First-principles data

| Crystal | Symmetry | Case | Method | Remark | Result | lab value |
|---|---|---|---|---|---|---|
| tetragonal Rh2VSn | I4/mmm | - | AM05 | - | formation energy per atom -0.43 eV per atom | - |
| rhombohedral ZnGa4As4S | R3m | - | DFT (r2SCAN) | - | energy above hull (E_hull) 22 meV per atom; energy of cohesion 3.26 eV per atom; D_calc 5.06 g/cm^3 | - |
| tetragonal NbPd7 | I4/mmm | - | DFT (r2SCAN) | - | L* value 84; a* value 3; b* (CIELAB color) 2; C* (CIELAB color) 3 | - |
| orthorhombic Sr2MnS3 | Pnma | - | DFT (r2SCAN) | without LO-TO splitting | highest Γ-point phonon frequency 335 cm-1 | - |
| tetragonal TmCu2Si2 | I4/mmm | - | DFT (r2SCAN) | - | Drude plasma frequency 4.86 eV; root-mean-square Fermi velocity 7.98 ×10⁵ m/s; bulk resistivity × electron mean free path 17.5 ×10⁻¹⁶ Ω m²; ħω_p,min 4.53 eV; largest principal plasma frequency 5.02 eV; figure of merit ρλ along the optimal transport axis 17.0 ×10⁻¹⁶ Ω m² | - |
| triclinic Lu11Y12HfO26(O2)11 | P1 | - | DFT (r2SCAN) | - | theoretical band gap 1.89 eV | - |
| tetragonal Ga2GeS | I-42d | - | DD-r2SCANH | - | theoretical min. direct gap 1.617 eV | - |
| monoclinic Fe2Pd4Pt3 | C2/m | - | DFT (r2SCAN) | - | slope of ln(magnetic moment) vs. ln(volume) 0.20; K 208 GPa | - |
| triclinic Tc2SeS3 | P-1 | - | r2SCAN+rVV10 | - | mean Bader effective charge QB of Tc 0.97 e; mean Bader effective charge QB of Se -0.39 e; mean Bader effective charge QB of S -0.51 e | - |
| monoclinic AgPdBr5 | C2/c | - | r2SCAN+rVV10 | - | Vzz at the Ag nucleus 4.19 ×10²¹ V/m²; Ag-site field-gradient asymmetry parameter 0.34 | - |
| hexagonal NbPtAl | P6_3/mmc | - | DFT (r2SCAN) | - | ε″ (interband, 3 eV) 11; ε″ (interband, 5 eV) 14 | - |
| Nb2Mo2O11 | R-3m | sheet, 1 layer | rVV10 | - | cleaving energy 0.49 J/m^2 | - |
| monoclinic AgCuV2O6 | C2/c | - | DFT (r2SCAN) | - | electron density-of-states effective mass 3.9 m_e; electron effective density of states (Nc) at 300 K 2e+20 cm⁻³; energy separation between the two lowest conduction bands 0.07 eV; hole eff. mass 12 m_e; hole DOS mass mdh 13 m_e; effective density of states in the valence band at 300 K 1.2e+21 cm⁻³ | - |
| CaNiSi2O6 clinopyroxene | - | - | hybrid DFT (HSE06) | - | mean atomic volume 11.0 Å3/atom | volume = 10.88 Å³/atom (diffraction) |
| tetragonal Ba2ScTaO6 | P4/mmm | V_Ba×, 30-atom host supercell | DFT-PBEsol | - | theoretical largest energy gap near the Fermi level 1.678 eV; theoretical E_LUMO − E_HOMO 0.000 eV | undoped Ba2ScTaO6 (Fm-3m): band gap = 4.66 eV (powder, diffuse reflectance) |
| CsRbS | R-3m | - | DFT (r2SCAN) | - | lowest optical phonon frequency at Γ (imaginary shown as negative) 40.83 cm-1; lattice thermal conductivity at 300 K, averaged over x, y and z 1.254 W/m-K; lattice thermal conductivity κ⊥ (normal to c) at 300 K 1.261 W/m-K; c-axis lattice thermal conductivity at 300 K 1.239 W/m-K; mean phonon thermal conductivity κph at 300 K, excluding phonon-isotope scattering 1.255 W/m-K | - |